DFT results

CaRhF5 in C2/c, monoclinic, p-type conduction / r²SCAN with spin–orbit coupling (remark: The undoped crystal's own electrons and holes change the coefficient by 10 μV/K or more up to 10¹⁹ per cm³ at 900 K, and the second set's often at heavier doping and lower temperature too. Those values, of which some even have their sign reversed, hang on the gap, and on giving electrons and holes the same relaxation time. r2SCAN usually makes a gap too narrow. HSE06 gives these bands a gap of 3.11 eV; The holes are so heavy that they may hop rather than move in bands, which the calculation assumes) / thermoelectric power (TEP) at 300 K with doping of 1e+18 per cubic centimetre: 773 uV/K / thermoelectric power (TEP) at 300 K with doping of 1e+19 per cubic centimetre: 575 uV/K / thermoelectric power (TEP) at 300 K with doping of 1e+20 per cubic centimetre: 376 uV/K / thermoelectric power (TEP) at 300 K with doping of 1e+21 per cubic centimetre: 176 uV/K
CuV(PO4)2 in P21/m, at 300 K / r2SCAN / κ-weighted median phonon group velocity for transport along the most conductive direction: 2.8 km/s / τ_median of heat carriers along the axis of largest κ: 19 ps
Sc2In2GaN5 in R-3m, rhombohedral / PBEsol0 / calculated electronic band gap: 3.60 eV
amorphous Hf60Zr28Al12 oxide / r²SCAN+rVV10 (remark: a learned potential made the glass; this method failed its lab check; its conductivities tend to be low) / AF thermal conductivity at 600 K: 1.07 W/(m K)
Cu2HfTeSe2 in C2/m, monoclinic / r2SCAN / single-crystal elastic constant C11: 93.5 GPa / single-crystal elastic constant C12: 30.4 GPa / single-crystal elastic constant C13: 25.7 GPa / single-crystal elastic constant C22: 106 GPa / single-crystal elastic constant C23: 29.2 GPa / single-crystal elastic constant C33: 60.4 GPa
C7H13ClN2O in P-1, triclinic / r²SCAN+rVV10 / energy above the ground-state hull: 234 meV per atom / energy of cohesion: 4.28 eV atom⁻¹ / D_calc: 1.38 g cm⁻³
rock-salt nickel(II) oxide / r²SCAN+U / isotropic shear modulus: 108 GPa / tensile modulus (isotropic): 277 GPa / isotropic Poisson ratio ν: 0.283 / single-crystal elastic constant C11: 395 GPa / single-crystal elastic constant C12: 122 GPa / single-crystal elastic constant C13: 122 GPa [experiment: shear modulus 84 GPa (298 K, fully dense), Young's modulus 220 GPa (298 K, fully dense), Poisson's ratio 0.28 (single crystal, 298 K), C11 270 GPa, C12 125 GPa (298 K, ultrasonic)]
scheelite thorium germanate, n-type carriers / HSE06 with spin–orbit coupling / thermoelectric power (TEP) at 300 K with doping of 1e+18 per cubic centimetre: -405 uV/K / thermoelectric power (TEP) at 300 K with doping of 1e+19 per cubic centimetre: -214 uV/K / thermoelectric power (TEP) at 300 K with doping of 1e+20 per cubic centimetre: -72 uV/K / thermoelectric power (TEP) at 300 K with doping of 1e+21 per cubic centimetre: -70 uV/K
LiSr2Fe2N3 in C2/c, monoclinic, T/K = 600 / r2SCAN / a-axis phonon thermal conductivity κph: 2.9 W/(m K) / lattice thermal conductivity along the b axis: 2.6 W/(m K) / lattice thermal conductivity κl in the c direction: 2.5 W/(m K)
a-Fe0.71B0.22W0.07 / r2SCAN (remark: a learned potential made the glass) / material density: 8.508 g cm⁻³ / average CN: 12.215 / average bond length d_avg: 2.488 Å / formation energy: 0.053 eV atom⁻¹
potassium amide (KNH2) in P21/m, monoclinic / r²SCAN+rVV10 / me* along a: 0.40 m_0 / me* (⊥ ab): 0.47 m_0 / electron effective mass along b: 0.51 m_0
In2SeSH2 in Pm, 2 + 2 superlattice / M05 / calculated electronic band gap: 3.25 eV
P-3m1 Mg3Nb6O11(01-12)/Pm-3m CsAu(110) stack / r²SCAN+rVV10 with HSE06 band edges / barrier height for holes going from Mg3Nb6O11 to CsAu: 0.50 eV / barrier height for electrons going from CsAu to Mg3Nb6O11: 0.61 eV
Ga4AlAs5 in I-4 / PET-OMAD-S (machine-learned potential) / min. optical phonon freq. at Γ (imag. as negative): 82.87 cm⁻¹
Bi2LaInO6 in R3, rhombohedral / WC (remark: doubtful) / hole eff. mass (directional harmonic avg.): 4.148 m_0
europium(II) bromide (EuBr2) in P4/n, tetragonal / r²SCAN+rVV10 / single-crystal elastic constant C11: 60.1 GPa / single-crystal elastic constant C12: 23.1 GPa / single-crystal elastic constant C13: 17.2 GPa / single-crystal elastic constant C33: 40.8 GPa / single-crystal elastic constant C44: 14.5 GPa / single-crystal elastic constant C66: 16.6 GPa